Computed values

In experiments on GaAs (F-43m), the band gap is 1.42 eV (zincblende, 298 K). Within PBE0, GaAs is found to have a calculated band gap of 2.1 eV.

SrHgS2 (R-3m, #166) was studied in HSE06, where its calculated band gap equals 3.2 eV.

In the lab, TaO2F (Pm-3m) shows an optical gap of 4.1 eV (powder, diffuse reflectance). TaO2F (P4/mmm, #123) (start: r²SCAN) was studied in GW (G0W0 from r2SCAN), where its calculated band gap equals 3.6 eV.

LaOCl (P4/nmm, #129) was studied in HSE06@PBE, where its calculated band gap equals 6.2 eV.

Within DD-r2SCANH with spin-orbit coupling, Lu2TeO6 (P321) is found to have a calculated band gap of 6.5 eV.

Within r2SCANh, Al2AsP (P-4m2) (2 + 2 superlattice) is found to have a calculated band gap of 2.3 eV.

CaGeO2(OH)2 (Fdd2, #43) was studied in DD-r2SCANH with spin-orbit coupling, where its calculated band gap equals 7.7 eV.

In the lab, SbAs (R3m) shows a band gap of 0 eV (metallic, no gap). SbAs (R3m, #160) was studied in HSE06, where its calculated band gap equals 0.0 eV.